First-principles data

When Ni3In2Sn (P6/mmm) is calculated with DFT (r2SCAN), the volume is 17.0 Å³/atom.

When AgRuAu$_{2}$ (I$\bar{4}$m2, no. 119) is calculated with HSE12s, the volume is 17.2 Å³/atom.

When C54-titanium disilicide is calculated with MACE-MPA-0 (a learned potential that was trained on PBE), at its own relaxed structure and not DFT's, the volume is 14.0 Å³/atom. Measurements on it find a volume of 14.14 Å³/atom (diffraction).

When Cu2Ga2Te3S (C2) is calculated with hybrid DFT (HSE06), the volume is 25.2 Å³/atom.

We ran PET-OMAD-S (machine-learned potential) on Al$_{5}$As$_{2}$Sb$_{3}$ (R3m, no. 160) and found that its volume is 26.6 Å³/atom.

When Zr$_{4}$FeSi (P4/mcc, no. 124) is calculated with DFT (r2SCAN), the volume is 19.3 Å³/atom.

We ran r2SCAN+rVV10 on Ti4PtNiAl6 (Imm2) and found that its volume is 15.0 Å³/atom.

When Sm$_{4}$GaSbS$_{9}$ (Aea2, no. 41) is calculated with LAK, the volume is 24.0 Å³/atom. Experiment gives it a volume of 22.52 Å³/atom (293 K, diffraction).